Simulation summary

Formula	Symmetry	Case	Method	Remark	Result	observed
CoO2	-	two-dimensional structure, bilayer, parallel stacking, O over O	r²SCAN+rVV10	-	density of states N(E) averaged over approximately EF ± 0.2 eV 0.650 states/eV per atom; DOS spin polarization near EF -99.52 %; max. atomic spin moment ms 0.721 μB	-
Na3As-type Li3P	-	biaxially strained by +0.5% in the (11-20) plane	PBE+D3	-	hole effective mass (harmonic mean over directions) 0.668 m0; E_strained − E_unstrained 0.247 meV/atom; mean in-plane normal stress in the tension-positive convention 0.545 GPa	-
Li3CuO2	Ibam	-	r²SCAN	-	E_f -1.62 eV atom⁻¹	-
β-cristobalite SiO2	No. 122	at a pressure of 2 GPa	Tersoff (force field)	-	V/N 15.5 Å3/atom	SiO2 (P3221) at ambient pressure: volume = 12.55 Å³/atom (diffraction)
rock-salt InN	-	-	r²SCAN	-	calculated direct gap Eg^dir 1.26 eV	InN (wurtzite, P63mc): band gap = 0.7 eV (298 K, approximate)
Pt2ZnGe3	Pn-3m	-	PBEsol	-	calculated electronic band gap 0.00 eV	-
tetragonal PdMg	No. 123	-	the RPA on formation and cohesion (on PBEsol's orbitals)	-	RPA-calculated E_form -0.75 eV atom⁻¹; E_coh (RPA) 3.20 eV atom⁻¹	-
LaAgSn	F-43m	-	r²SCAN	-	V/N 28.3 Å3/atom	-
orthorhombic HfONH	No. 62	-	r²SCAN	-	E_f -2.05 eV atom⁻¹	-
tetragonal AlCoPtTi	No. 99	-	PET-OMat-S (machine-learned potential)	-	compression modulus 148 GPa	-
NiAs-type NiS	-	-	PBEsol	-	(ρλ)_c 6.849 10⁻¹⁶ Ω m²	-
tetragonal In2CaTe4	No. 97	-	r²SCAN+rVV10	-	V/N 33.7 Å3/atom	-
WSSe	P-3m1	-	vdW-DF-cx	-	calculated electronic band gap 0.69 eV	WSSe (P3m1): optical gap = 1.84 eV (film, 1 layer, photoluminescence band centre)
alpha-HgS	-	-	HSE06	-	calculated direct gap Eg^dir 2.26 eV	band gap = 2.03 eV (α, direct)
LiCo2BS4	I-4	-	r²SCAN	-	volumetric mass density 2.65 g/cm3; formation energy with respect to competing phases 172 meV/atom; E_coh per atom 4.17 eV atom⁻¹	-
orthorhombic ZrBaS3	No. 36	-	r²SCAN	-	E_f -2.07 eV atom⁻¹	-
rhombohedral NbTiC2	No. 166	-	LDA	doubtful: it includes the strain energy of another functional's geometry	E_f -0.81 eV atom⁻¹	-
cubic Cd2AuPd	No. 225	-	PBEsol	-	volumetric mass density 12.65 g/cm3; D(EF) 0.31 per eV per atom	-
rhombohedral Nb2IrAg3S6	No. 166	-	r²SCAN+rVV10	-	volumetric mass density 6.47 g/cm3; formation energy with respect to competing phases 33 meV/atom; E_coh per atom 4.83 eV atom⁻¹	-
cubic Pb3La	No. 221	at a pressure of 4 GPa	PBE	doubtful	average band velocity magnitude at EF 5.280 10⁵ m/s	-
tetragonal TiZrGe	No. 129	-	r²SCAN	-	net magnetic moment μ 0.30 μ_B/atom	-
cubic Tl3NbPo4	No. 217	-	HSE06	-	calculated direct gap Eg^dir 1.50 eV	-
ZnBe2Br6	Pmm2	-	rev-vdW-DF2	-	V/N 25.5 Å3/atom	-
trigonal AlBPSb	No. 156	-	PBEsol	without LO-TO splitting	top zone-centre optical mode 660 cm⁻¹	-